Simulation summary

Formula; Space group; Case; measured; Method; Remark; Result
VNb₈; I4/mmm; -; -; GFN1-xTB (tight binding); -; "elastic constant C44 59.66 GPa; Poisson's ratio (Hill average) 0.325; longitudinal speed of sound in a polycrystal 4.500 km/s; transverse speed of sound in a polycrystal 2.290 km/s; elastic Debye temperature 292.4 K"
Rh3AsP; I212121; +0.8% biaxial strain in the (100) plane; -; r²SCAN+rVV10+SOC; -; volume 14.6 Å³/atom
IrO₂ (110)/single-layer WS₂; -; -; -; r²SCAN+rVV10; -; "unrelaxed work of separation 0.577 J/m²; spacing 2.15 Å; work function of the contact 6.01 eV; change of vacuum level on adding the sheet -0.663 eV"
SnCuZr; P6₃mc; -; -; rSCAN; -; volume 18.8 Å³/atom
Ba2InGaO5; Imma; -; -; r²SCAN; -; "rms displacement along one axis at 298 K (Ba) 0.085 Å; rms displacement along one axis at 298 K (In) 0.070 Å; rms displacement along one axis at 298 K (Ga) 0.068 Å; rms displacement along one axis at 298 K (O) 0.106 Å"
Ta₃SiTe₆; Pnma; -; -; r²SCAN+rVV10; metallic, and in good metals electrons carry most of the heat; "bulk over shear modulus 1.52; longitudinal sound speed 3.00 km/s; transverse sound speed 1.77 km/s; mean sound speed 1.96 km/s; Debye temperature 197 K; minimum lattice thermal conductivity 0.41 W/(m K)"
alpha′-InAg₃; -; -; volume 17.79 Å³/atom (diffraction); HSE; -; volume 18.7 Å³/atom
Al₃Ga₄As₃Sb₄; R3m; -; -; PET-OMAD-S (machine-learned potential); -; lowest optical phonon at the zone centre (negative if imaginary) 28.70 cm⁻¹
Bi₂RuTi₆; P6̄2m; -; -; r²SCAN; -; formation energy -0.24 eV/atom
AlRaSi₅O₂N₇; P1; -; -; HSE; -; calculated band gap 5.13 eV
CdAuCuGeS₃Te; P1; -; -; GGA-PBEsol; -; "highest zone-centre vibration of the computed cell 348.4 cm⁻¹; energy of mixing from Cu2CdGeS3Te and Au2CdGeS3Te in the Cm structure 0.012 meV/atom"
HgMg₂P₂; P3m1; -; -; HSE; -; calculated smallest direct gap 0.947 eV